Formula; Symmetry; Case; Method; Remark; Result; lab value
WMo3SSe7; Cm; sheet, 2 layers; PET-MAD-S 1.6+D3(BJ) (machine-learned potential); -; cleavage energy 0.48 J/m2; -
Ruddlesden-Popper Sr2SnO4; I4/mmm; -; B3LYP; -; magnetic moment 0.00 μB/atom; -
Li2Mn2O3; No. 139; -; r2SCAN; -; volume 9.4 Å³/atom; -
Cd(BH4)2; No. 142; -; r2SCAN+rVV10; -; magnetic moment 0.00 μB/atom; -
ordered Mg0.5Zn0.5O; No. 156; uniaxial strain ∥ [0001]: +4.5%, transverse dimensions constant; PBEsol; doubtful; hole mass (harmonic mean over directions) 0.728 m_e; -
ordered Sc0.5Al0.5N; No. 123; under uniaxial strain of +2.4% in the [110] direction; PET-MAD-S 1.6 (machine-learned potential); -; "energy relative to the unstrained cell 5.848 meV/atom; uniaxial stress, positive in tension 7.474 GPa"; -
Ba2FeRuO6; No. 166; -; r2SCAN+U; -; density 6.43 g/cm³; -
VZn3; No. 221; -; PBEsol; -; "elastic constant C44 98.82 GPa; Poisson's ratio (Hill average) 0.265; longitudinal speed of sound in a polycrystal 5.527 km/s; transverse speed of sound in a polycrystal 3.125 km/s; elastic Debye temperature 436.2 K"; -
LaYO3; P3m1; at 1.5 GPa; LDA; doubtful; hole mass (harmonic mean over directions) 1.116 m_e; -
EuRh3C; No. 221; -; r2SCAN; -; volume 14.7 Å³/atom; -
Zr(HPO3)2; No. 164; -; r2SCAN; -; "electronic permittivity 2.90; lowest optical vibration -29 cm⁻¹; highest vibration at Γ, with the longitudinal shift 2527 cm⁻¹; largest principal refractive index 1.74; largest principal Born charge of Zr 6.24 e"; -
antifluorite Rb2Te; Fm-3m; P substituting for Te, 1 in 8; r2SCAN; -; substitution energy 3.44 eV; -
rock-salt RbCl; Fm-3m; neutral Cl vacancy, 32-atom cell; AM05; -; "calculated widest gap near the Fermi level 4.294 eV; calculated gap between filled and empty levels 0.253 eV"; undoped RbCl (Fm-3m): band gap = 8.3 eV
InAl2N3; I-4m2; -; PBEsol; -; "lattice constant a 3.234 Å; lattice constant c 13.75 Å; density 4.870 g/cm³; mean distance to the nearest neighbour 1.947 Å; shortest distance from N to its first shell of neighbours 1.908 Å; longest distance from N to its first shell of neighbours 2.132 Å"; -
K2GeO3; No. 36; -; PBEsol; -; magnetic moment 0.00 μB/atom; -
ordered Sr0.75Ca0.25S; No. 166; -; DD-r2SCANH with spin-orbit coupling; -; excess of the least direct gap over the band gap by DD-r2SCANH 0.62 eV; -
K2AgAu; Cmcm; -; r2SCAN; -; formation energy -0.18 eV/atom; -
KNaO; No. 2; -; a learned potential, which relaxed it where DFT didn't; -; "volume, as a learned potential alone relaxes it 18.13 Å³ per atom; formation energy, as a learned potential alone relaxes it -1.264 eV per atom; energy above rivals, as a learned potential alone relaxes it 46 meV per atom"; -
CsScI3; No. 194; -; r2SCAN+rVV10; -; formation energy -1.54 eV/atom; -
KNaSiO3; No. 4; -; r2SCAN; -; volume 14.3 Å³/atom; -
Na2BeAs2; No. 113; -; HSEsol; -; "calculated least direct gap 1.36 eV; density 3.64 g/cm³"; -
Ba2CuUO6; I4/m; -; r2SCAN+rVV10; -; "shear modulus 39 GPa; Young's modulus 105 GPa"; -
pyrochlore Lu2Ti2O7; Fd-3m; -; r2SCAN; -; calculated smallest direct gap 3.132 eV; -
LaYS3; No. 63; -; HSE06; -; calculated band gap 1.62 eV; LaYS3 (P21/m): band gap = 2.0 eV (at an unstated temperature)